| compound | space group | system | method | remark | electron effective mass [m0] | experiment |
|---|---|---|---|---|---|---|
| TlGeSbO4 | P21/m | - | r2SCAN+rVV10 | - | 0.84 | - |
| YLuBiSbO8 | C2 | - | GGA-PBEsol | - | 0.36 | - |
| LiVIrGa | F-43m | - | r²SCAN | - | 0.64 | - |
| NaTaS2 | P63/mmc | - | r²SCAN | - | 0.55 | - |
| bismuth oxyselenide | Immm | at the lattice parameters of Bi2O2S | r²SCAN | doubtful: a control may not isolate what it is meant to, or may not be quite as described | 0.18 | unstrained Bi2O2Se (body-centred tetragonal, I4/mmm): electron mass 0.14 m_e (single crystal, in the basal plane, 10 K, ARPES) |
| LiTl2MoF6 | Fm-3m | - | r2SCAN+U | - | 0.46 | - |
| Ge2As2S2Te3 | R3m | - | r2SCAN+rVV10 | - | 0.16 | - |
| CdTcCl6 | P-31m | - | r2SCAN+rVV10 | - | 23.00 | - |
| C28H32NiP2S2 | P-1 | - | r2SCAN+rVV10 | - | 12.00 | - |
| K2AlHF4 | P4/mmm | - | r²SCAN | - | 1.80 | - |
| cobalt orthoborate | P2_12_12 | - | r2SCAN+U | - | 14.00 | - |
| BaMgLa2O5 | Immm | - | GGA-PBEsol | - | 0.80 | - |
| Pb2ZnO2Cl2 | C2/m | - | r2SCAN+rVV10 | - | 0.45 | - |
| Pb3Ge2Se2Te3 | R3m | - | r²SCAN | - | 0.21 | - |
| Li2PuSbSe4 | P2/m | - | r²SCAN | - | 11.00 | - |
| ScPaTiO6 | P-31c | - | r²SCAN | - | 3.20 | - |
| Mn3Si2Se6 | P-31c | - | r²SCAN | - | 1.00 | - |
| NaFeTiTe3 | P-1 | - | r²SCAN | - | 1.80 | - |
| Ba2CaSe3 | P-3m1 | - | HSE | - | 0.40 | - |
| Ac2ZrN2S2 | I4/mmm | - | r²SCAN | - | 0.34 | - |
| BaIn2CrF8 | P-1 | - | r2SCAN+U | - | 0.90 | - |
| Tm3GaO6 | Cmc2_1 | - | r²SCAN | - | 0.45 | - |
| ordered Mg0.5Cd0.25Zn0.25Te | Cm | - | r²SCAN | - | 0.18 | - |
| BiSb3S6 | P2_1/m | - | GGA-PBEsol | - | 0.25 | - |